Calculated properties

RuS$_2$ (No. 194) by rev-vdW-DF2 → formation energy -0.27 eV/atom [measured: RuS2 (Pa-3): formation enthalpy = -206 kJ/mol]
Remeika phase La$_3$Ru$_4$Sn$_{13}$ (100) surface, half a layer of Sn termination above La$_2$Sn$_5$ by r2SCAN meta-GGA → work function 3.94 eV
Br$_2$Ca$_3$Cl$_6$Mn (No. 12) by r2SCAN+U+rVV10 → energy above hull 48 meV/atom, density 2.78 g/cm³
6H-perovskite Ba$_3$HoO$_9$Ru$_2$ by r2SCAN and HSE06 → electronic permittivity 5.60, ionic permittivity 18.3, refractive index 2.37, birefringence 0.513, reflectance below the gap 0.165, electronic polarisability 31.5 Å³ per formula unit
AsTe$_2$ (No. 4) by r2SCAN+rVV10 → electron density of states mass 0.85 m_e, effective density of conduction states at 300 K 2e+19 per cm³, distance to the next conduction band 0.59 eV, hole mass 0.83 m_e, hole density of states mass 2.3 m_e, effective density of valence states at 300 K 8.5e+19 per cm³
Al$_6$B$_8$EuO$_{24}$Y (No. 5) by r2SCAN meta-GGA → site moments (Eu) 5.98 μB
AsSb$_3$Zr$_5$ (No. 193) by r2SCAN meta-GGA → colour CIELAB (L*) 75, colour CIELAB (a*) 5, colour CIELAB (b*) 7, colour CIELAB (C*) 9
Ni$_5$Pt$_2$ (No. 12) by r2SCAN + SOC → magnetic anisotropy constant 2.53 MJ/m³, magnetic anisotropy energy 0.27 meV per magnetic atom, magnetic anisotropy field 9.8 T, magnetic hardness parameter 2.76, bound on the energy product 83 kJ/m³, spin magnetisation 0.65 T
Cl$_6$NiRbSc (No. 149) by r2SCAN+U+rVV10 shifted to the HSE06 gap → refractive index at long wavelengths 1.72, electronic permittivity 2.95, refractive index at 589 nm 1.75, birefringence at long wavelengths 0.024, birefringence at 589 nm 0.028, Abbe number 32
Br$_8$NaPb$_2$Sb (No. 10) by r2SCAN+rVV10 → energy above hull 44 meV/atom, cohesive energy 2.84 eV/atom, density 4.89 g/cm³, formation energy with spin-orbit coupling -0.954 eV/atom
Al$_3$CaPd (No. 62) by r2SCAN meta-GGA → formation energy -0.59 eV/atom
MgPTe3 (C2/m), at 600 K by r2SCAN+rVV10 → frequency below which heat is carried (50%) 30 cm-1, frequency below which heat is carried (90%) 60 cm-1
Pd$_2$ScSi (No. 63) by r2SCAN meta-GGA → plasma frequency 3.87 eV, rms Fermi velocity 4.87 ×10⁵ m/s, resistivity times mean free path 17.9 ×10⁻¹⁶ Ω m², lowest plasma frequency 2.86 eV, highest plasma frequency 5.25 eV, resistivity times mean free path along best axis 10.4 ×10⁻¹⁶ Ω m²
SrPd5Ge2 (Immm) by r2SCAN meta-GGA → formation energy -0.63 eV/atom
trigonal GaPO$_4$(0001)/orthorhombic BaCu$_2$Se$_2$(001) by r2SCAN+rVV10 → shortest distance across 2.34 Å
CdMnPSr (No. 129) by PET-OMat-S (machine-learned potential) → volume 22.6 Å³/atom
C$_{12}$H$_9$F$_6$N$_4$P (No. 4) by r2SCAN+rVV10 → electron effective mass 4.70 m_e
LaFe2Ge2 (I4/mmm), +1.6% uniaxial strain along [100], other dimensions held by HSE06 hybrid DFT → calculated band gap 0.00 eV [measured: unstrained LaFe2Ge2 (I4/mmm): band gap = 0 eV (a metal, no gap)]
Sr2GaO3Cl (P4/nmm) by r2SCAN meta-GGA → bulk modulus 71 GPa
Am$_2$CuRbS$_4$ (No. 63) by r2SCAN meta-GGA → magnetisation 0.71 T, spin polarisation at Fermi level 100 %
CuFNbO$_3$ (No. 2) by r2SCAN meta-GGA → elastic constant (C11) 208 GPa, elastic constant (C12) 55.7 GPa, elastic constant (C13) 82.0 GPa, elastic constant (C22) 167 GPa, elastic constant (C23) 73.8 GPa, elastic constant (C33) 294 GPa
AlGa$_3$O$_3$ (No. 12) by r2SCAN meta-GGA → density 5.42 g/cm³, energy above competing phases 61 meV/atom, cohesive energy 4.83 eV/atom, states at Fermi level 0.10 per eV per atom
FeIr2 (Cmcm), (021) surface, ending in Fe over Ir by r2SCAN meta-GGA → moment within spheres of topmost atoms (Fe) 3.17 μB
Li3RhH4 (Cmcm) by r2SCAN meta-GGA → highest polar longitudinal frequency 1903 cm-1